formula & space group & method & formation energy [eV/atom] & experiment \\
\hline
cubic BaSnO3 & Pm-3m & r2SCAN meta-GGA & -2.46 & - \\
CuCrO2 & I4_1/amd & r2SCAN+U & -1.50 & CuCrO2 (delafossite 3R, R-3m): formation enthalpy = -670.8 kJ/mol (powder, 298 K, third-law analysis of literature emf data with measured heat capacity) \\